Calculated properties

Crystal & Symmetry & Case & expt. & Functional & Remark & Result \\
\hline
InAl7N8 & Cm & - & - & r2SCAN meta-GGA & - & highest mode slope 4.6 cm-1/GPa; highest mode Gruneisen parameter 1.21; least Gruneisen parameter of modes from 50 cm-1 -0.4; bulk modulus 199 GPa \\
LiPbAs & R-3m & - & - & r²SCAN+rVV10 & - & volume 24 Å³ per atom \\
calciborite (CaB2O4) & Pccn & ion: Mn2+ & - & a hybrid's calculation of manganese's light (HSE06 ΔSCF on r²SCAN+U's structure, scaled to measurement) & - & energy of Mn²⁺'s emission 2.35 eV \\
CuScOTe & P4/nmm & - & - & r2SCAN meta-GGA & - & electron Frohlich coupling 2.12; electron polaron binding 64 meV; electron polaron mass 3.0 m_e; hole Frohlich coupling 1.15; hole polaron binding 36 meV; hole polaron mass 0.61 m_e \\
KYb(NH2)4 & C2/c & - & - & r2SCAN meta-GGA & - & magnetisation 0.078 T \\
FeB-type YbAg & - & - & - & r2SCAN meta-GGA & - & energy of formation -0.3 eV per atom \\
NaLiPaBr6 & P-31c & - & - & r²SCAN+rVV10 & - & energy above hull 3 meV/atom; cohesive energy 3.79 eV/atom; density 4.50 g/cm³; formation energy with spin-orbit coupling -1.727 eV/atom \\
I41/amd In2S3(001) on Pm-3m SrTiO3(100) & - & - & - & r²SCAN+rVV10 with HSE06 band edges & - & valence offset (film less substrate) 0.851 eV; conduction offset (film less substrate) -0.553 eV \\
Ba2TmCu3O6 & P4/mmm & - & - & r²SCAN+U & - & largest spin moment within a sphere without 4f moments 0.59 μB \\
Ta4IrCo & P4/mcc & - & - & PET-OMat-S (machine-learned potential) & - & lowest optical phonon at the zone centre (negative if imaginary) 74.72 cm⁻¹ \\
Cu2HfIn & Fm-3m & - & - & r2SCAN meta-GGA & - & bulk modulus 137 GPa \\
B4PAsSb2 & Amm2 & - & - & r2SCAN meta-GGA & - & hole mass (harmonic mean over directions) 0.219 m_e \\
Ba2CuSi2O7 & P-421m & calculated at 300 K & - & r2SCAN meta-GGA & - & lattice thermal conductivity (a) 2.0 W/(m K); lattice thermal conductivity (b) 2.0 W/(m K); lattice thermal conductivity (c) 1.4 W/(m K) \\
TiPd & P4/nmm & - & TiPd (Pm-3m): volume 16.08 Å³/atom (diffraction) & r2SCAN meta-GGA & - & volume 16 Å³ per atom \\
K2Cu2(SO4)3 & P212121 & - & - & r²SCAN+U & - & mean field temperature 27 K; Curie Weiss temperature -19 K; magnon bandwidth 12 meV \\
C9H7ClN2O2 & P-1 & - & - & r²SCAN+rVV10 & - & mean Bader basin volume (C) 10.7 Å³; mean Bader basin volume (H) 5.3 Å³; mean Bader basin volume (O) 15.3 Å³; mean Bader basin volume (N) 9.8 Å³; mean Bader basin volume (Cl) 30.5 Å³ \\
NiAuBi2(0001) & P-3m1 & half a layer of Au termination above Bi & - & r2SCAN meta-GGA & - & outer atoms move out from slab middle (Au) -0.35 Å \\
LiMg2Tl & Fm-3m & - & - & r²SCAN+SOC & The undoped crystal's own electrons and holes change the coefficient by 10 μV/K or more up to 10²¹ per cm³ at 300 K, up to 10²¹ at 600 K and up to 10²¹ at 900 K, and the second set's often at heavier doping and lower temperature too. Those values, of which some even have their sign reversed, hang on the overlap, and on giving electrons and holes the same relaxation time. r2SCAN can close a real gap. HSE06 gives these bands no gap & undoped Seebeck coefficient (300 K) -5 μV/K; undoped Seebeck coefficient (600 K) -9 μV/K; undoped Seebeck coefficient (900 K) -12 μV/K \\
SbO(AsO4) & C2/c & holes & - & r²SCAN+SOC & - & Seebeck coefficient at 900 K (doping 1e+18 per cm³) 834 μV/K; Seebeck coefficient at 900 K (doping 1e+19 per cm³) 635 μV/K; Seebeck coefficient at 900 K (doping 1e+20 per cm³) 437 μV/K; Seebeck coefficient at 900 K (doping 1e+21 per cm³) 238 μV/K \\
C12H20N2O2 & P-1 & - & - & r²SCAN+rVV10 & - & energy above hull 108 meV/atom; cohesive energy 4.54 eV/atom; density 1.28 g/cm³ \\
MgAlF5 & C2/c & - & - & r2SCAN meta-GGA & - & energy of formation -3.8 eV per atom \\
orthorhombic UB2C & - & - & - & r2SCAN meta-GGA & - & colour CIELAB (L*) 74; colour CIELAB (a*) 2; colour CIELAB (b*) 2; colour CIELAB (C*) 3 \\
Ba7PdBi2O2 & I4/mmm & - & - & r²SCAN+rVV10 & - & states at the Fermi level per eV per atom of its element (Ba 5d) 0.49; states at the Fermi level per eV per atom of its element (Pd 4d) 0.098; states at the Fermi level per eV per atom of its element (Bi 6s) 0.012; states at the Fermi level per eV per atom of its element (Bi 6p) 0.15; states at the Fermi level per eV per atom of its element (O 2p) 0.013 \\
GeO2 & Fddd & - & - & r2SCAN meta-GGA & - & mean electron mass 0.42 electron masses \\